{"compound": "lithium tetrafluoroaluminate (LiAlF₄)", "space_group": "P2₁/c", "system": "(100) face", "method": "r2SCAN+rVV10", "γ_surf [J/m2]": 0.79}
{"compound": "Zr₆Cr₃NiIr₂", "space_group": "Cmmm", "method": "DFT-r2SCAN", "wavenumber of the lowest-lying optical phonon at the Brillouin zone centre (negative if imaginary) [cm⁻¹]": 66.59}
{"compound": "C₈H₂₀Br₂CoO₆", "space_group": "P1̄", "method": "r2SCAN+rVV10", "DOS effective mass md* of the conduction band [m_e]": 13, "Nc at 300 K [cm^-3]": 1.2e+21, "spacing of the two lowest conduction bands in the spin channel of the CBM [eV]": 1.03, "energy separation to the opposite-spin conduction band minimum [eV]": 2.65, "mh [m_e]": 20, "valence band DOS mass [m_e]": 7.0}
{"compound": "TiAg", "space_group": "P4/mmm", "method": "DFT-r2SCAN", "density [g/cm^3]": 7.710, "average nearest-neighbor distance [Å]": 2.803, "unit-cell parameter a [Å]": 2.803, "lattice constant c [Å]": 4.270, "mean distance d_avg of the 12 nearest atoms from the Ag site [Å]": 2.876, "experiment": "a = 2.902, c = 4.077 Å (diffraction)"}
{"compound": "AlInS₂Se", "space_group": "Cc", "method": "PET-OMat-S (machine-learned potential)", "polycrystalline transverse sound velocity [km s⁻¹]": 2.137, "Debye temperature from elastic constants [K]": 230.8}
{"compound": "Ca2VRh3", "space_group": "R-3m", "method": "N12", "D(E) averaged from about 0.4 eV below to about 0.4 eV above EF [states/eV per atom]": 0.776}
{"compound": "Ca₂MgPd₂", "space_group": "Immm", "method": "DFT-r2SCAN", "E_f [eV atom⁻¹]": -0.66}
{"compound": "YCu3V4O12", "space_group": "C2/m", "method": "r2SCAN+U", "mean vibrational frequency [cm⁻¹]": 346, "Debye temperature from the mean phonon frequency [K]": 663, "largest phonon band gap [cm⁻¹]": 23, "ZPVE [meV atom⁻¹]": 64.3, "specific heat at constant volume at 298 K [J/(g K)]": 0.577}
{"compound": "Al₃BN₄", "space_group": "Cm", "system": "Al 2p3/2 photoelectron line", "method": "DFT-HSE06", "binding energy below the valence band edge [eV]": 70.87}
{"compound": "BaSrPdAu", "space_group": "F4̄3m", "method": "DFT-r2SCAN", "Drude plasma frequency [eV]": 4.28, "rms band velocity at the Fermi level [×10⁵ m/s]": 5.95, "ρλ [×10⁻¹⁶ Ω m²]": 17.0}
{"compound": "SrYNi₁₀", "space_group": "Pmmm", "method": "DFT-r2SCAN", "ρ × λ (worst axis) [×10⁻¹⁶ Ω m²]": 14.9, "spin polarization of the current [%]": 15}
{"compound": "Ti₃SnO₈", "space_group": "Immm", "method": "DFT-r2SCAN", "avg. Bader charge (Ti) [e]": 2.39, "avg. Bader charge (Sn) [e]": 2.63, "avg. Bader charge (O) [e]": -1.22}
{"compound": "RbHg₂MnBr₈", "space_group": "P1̄", "method": "DFT-HSE06", "calculated energy gap [eV]": 1.19}
{"compound": "Mg₄TaPd₅", "space_group": "P4/mmm", "method": "DFT-r2SCAN", "per-atom electron population of the occupied Ta(5d) states": 4.0, "occupied Ta 5d band center relative to the Fermi level [eV]": -2.40, "per-atom electron population of the occupied Pd(4d) states": 9.5, "occupied Pd 4d band center relative to the Fermi level [eV]": -3.45}
{"compound": "MgPb₃Sn₂Te₆", "space_group": "C2/m", "method": "PET-OMAD-S (machine-learned potential)", "wavenumber of the lowest-lying optical phonon at the Brillouin zone centre (negative if imaginary) [cm⁻¹]": 28.24}
{"compound": "Rh₅Sn", "space_group": "Cmmm", "method": "DFT-r2SCAN", "E_f [eV atom⁻¹]": -0.15}
{"compound": "Sr3In2P4", "space_group": "Pnnm", "system": "Mg on In's site", "method": "r2SCAN+rVV10 with HSE06 band edges", "remark": "further charges may be stable", "acceptor ionization energy (-/0) [eV]": 0.10, "charge-state transition level (-/0) under the CBM [eV]": 1.23}
{"compound": "tetragonal CsN3", "space_group": "I4/mcm", "method": "DFT-r2SCAN", "volume [Å³ per atom]": 21.8}
{"compound": "hafnium titanate (HfTiO₄)", "space_group": "P2₁2₁2", "system": "at 600 K", "method": "DFT-r2SCAN", "intragranular κ_lat along the a axis (grain size 100 nm) [W/m·K]": 2.5, "lattice thermal conductivity κL of an individual 100 nm crystallite along the b axis [W/m·K]": 3.1, "intragrain lattice thermal conductivity along c for a grain size of 100 nm [W/m·K]": 1.7}
{"compound": "Y₂RhSi₃", "space_group": "P6/mmm", "method": "DFT-r2SCAN", "bulk modulus K [GPa]": 111}
{"compound": "Cu₁₀Al₁₁SiO₂₃(OH)", "space_group": "Pm", "method": "r2SCAN+U+rVV10", "magnetic moment per atom [μ_B/atom]": 0.00}
{"compound": "VPd₅Al", "space_group": "P4/mmm", "method": "DFT-r2SCAN", "electronic density of states at the Fermi level N(EF) [per eV per atom]": 0.35}
{"compound": "CsCd₄P₃", "space_group": "P4/mmm", "system": "at 300 K", "method": "r2SCAN+rVV10", "phononic part of the thermal conductivity [W/m·K]": 1.4, "lattice contribution to thermal conductivity in the isotopically pure limit [W/m·K]": 1.4, "phonon thermal conductivity κph in grains of size 100 nm [W/m·K]": 1.1, "lattice component of thermal diffusivity [mm²/s]": 0.92, "CV [MJ/(m³ K)]": 1.54, "mode-heat-capacity-weighted average anharmonic linewidth as a percentage of frequency": 4.4}
{"compound": "bilayer with PbO on top of ZnPS₃", "method": "r2SCAN+rVV10", "E_bind [meV/Å^2]": 10.9, "interfacial distance [Å]": 3.75, "potential step due to the interface dipole [eV]": -1.61e-06}